Computed values

As measured, Nb2SnC (P63/mmc) has a bulk modulus of 180 GPa (211 MAX phase, hexagonal, powder, 300 K, high-pressure synchrotron XRD in DAC). Within r2SCAN, niobium tin carbide MAX phase is found to have a pressure coefficient of the highest-frequency mode of 3.9 cm-1/GPa, a Grüneisen parameter of the highest-frequency mode of 1.07, a γ_min for phonon modes with ω ≥ 50 cm-1 of 0.49 and a K0 of 170 GPa.